First-principles data

Within r²SCAN+rVV10, Ba2Ag2Br [R-3m] is found to have a barium 5p occupation number per atom of 6.0, a mean energy of the filled barium 5p states measured from the Fermi level of -14.75 eV, a silver 4d occupation number per atom of 9.9, a mean energy of the filled silver 4d states measured from the Fermi level of -5.10 eV, a bromine 4p occupation number per atom of 5.8 and a mean energy of the filled bromine 4p states measured from the Fermi level of -5.75 eV. A neutral vacancy on the N sublattice (VN) in lithium nitridotungstate (Li6WN4) [P4_2/nmc] was studied in DFT-r2SCAN, where its change in total cell magnetization due to one vacancy equals 1 μ_B. In6TeO12 [R-3] was studied in DFT-r2SCAN, where its bulk elastic modulus equals 171 GPa. Within SOGGA, ScHfRuPt [F-43m] is found to have a N(E) within ~0.2 eV of E_F of 0.714 states/eV per atom and a mean carrier speed at the Fermi energy of 4.681 10⁵ m/s. RbAgPdF5 [Imma] was studied in DFT-HSE06, where its computed bandgap equals 0.00 eV. C10H10Br2O2 [Cc] (at 2 GPa) was studied in PET-OMAD-S+D3(BJ) (machine-learned potential), where its volume equals 9.3 Å3/atom. In the lab, C10H10Br2O2 (Cc) at ambient pressure shows a volume of 11.84 Å³/atom (295 K, diffraction). Ta2AlB [P6_3/mmc] was studied in DFT-r2SCAN, where its Re(ε) at 633 nm equals 4.1 and its imaginary permittivity ε″ at 633 nm equals 16. Mg3Sn7 [C2/m] was studied in DFT-r2SCAN (remark: metallic, and in good metals electrons carry most of the heat), where its ratio of bulk to shear moduli (K/G) equals 9.60, its P-wave velocity V_P equals 3.08 km s⁻¹, its shear wave velocity equals 0.93 km s⁻¹, its Debye velocity equals 1.06 km s⁻¹, its Debye temperature equals 108 K and its minimum lattice thermal conductivity equals 0.32 W/mK. Within DFT-r2SCAN, the (110) surface of BaZn5 [Cmcm] (ending in half a plane of Zn over Ba) is found to have a vacuum work function of 2.63 eV. Hole transport in Ba2Nb6O15(TeO3)2 [C2/m] was studied in r²SCAN + SOC, where its Seebeck coefficient at 600 K and a carrier concentration of 1e+18 cm⁻³ equals 778 uV/K, its Seebeck coefficient at 600 K and a carrier concentration of 1e+19 cm⁻³ equals 579 uV/K, its Seebeck coefficient at 600 K and a carrier concentration of 1e+20 cm⁻³ equals 381 uV/K and its Seebeck coefficient at 600 K and a carrier concentration of 1e+21 cm⁻³ equals 185 uV/K. Within DFT-r2SCAN, Ti5Ga4 [P6_3/mcm] is found to have a dν/dP of the highest-wavenumber mode of 3.5 cm-1/GPa, a mode Grüneisen parameter γ(ω_max) of 1.28, a lowest Grüneisen parameter among modes from 50 cm-1 upward of -0.4 and a modulus of volume elasticity of 118 GPa. Within DFT-r2SCAN, Ti2CoPt2CuAl2 [P-4m2] is found to have a density of states at the Fermi level with spin-orbit coupling of 0.22 per eV per atom and a cohesive energy with SOC of 5.23 eV atom⁻¹. Within DFT-r2SCAN, La2MgAg4Zn3 [P-4m2] is found to have an Im ε_inter at ħω = 0.5 eV of 87, an Im ε_inter at ħω = 0.75 eV of 49, an Im ε_inter at ħω = 1 eV of 30, an Im ε_inter at ħω = 1.25 eV of 22, an Im ε_inter at ħω = 1.5 eV of 14 and an Im ε_inter at ħω = 2 eV of 11. Within DFT-r2SCAN, Cu7AgAu4 [C2/m] is found to have an Ag-site V_zz of 4.45 ×10²¹ V/m² and an Ag quadrupolar asymmetry parameter η_Q of 0.41. Within r²SCAN+U, MgCr3(SO4)6 [R3] is found to have a mean atoms-in-molecules (AIM) basin volume for Mg of 4.6 Å3, a mean atoms-in-molecules (AIM) basin volume for Cr of 7.5 Å3, a mean atoms-in-molecules (AIM) basin volume for S of 3.4 Å3 and a mean atoms-in-molecules (AIM) basin volume for O of 15.0 Å3. Within DFT-HSE06, YInSn2Br8 [P2/m] is found to have a computed smallest direct band-gap energy E_g,dir of 2.72 eV, a computed E_g (with SOC) of 2.37 eV and a computed E_g^dir (with SOC) of 2.65 eV.